Calculated properties

Crystal; Symmetry; Case; Theory; Remark; Top optical phonon [cm⁻¹]; measured
MgZn3O4; P3m1; (11-20)-plane biaxial strain: -2.4%; PET-OMat-S (machine-learned potential); without LO-TO splitting; 582; -
MgHg2Te3; P3m1; -; DFT (PBEsol); without LO-TO splitting; 247; -
alpha-Pt2Si; -; under an applied pressure of 1.5 GPa; RPBE; without LO-TO splitting; 320; -
CaGaC; P4/nmm; -; DFT (PBEsol); without LO-TO splitting; 638; -
Li2HfO3; C2/c; -; r2SCAN meta-GGA; without LO-TO splitting; 755; -
L12 Pt3In; Pm-3m; -; PET-OMAD-S (machine-learned potential); without LO-TO splitting; 184; -
TaW2N3; P-62m; -; MACE-MPA-0 (machine-learned potential); without LO-TO splitting; 531; -
quartz (SiO2); P3_221; -; DFT (PBEsol); without LO-TO splitting; 1140; highest zone-centre phonon = 1157 cm⁻¹ (1.5 K, infrared reflectivity fit)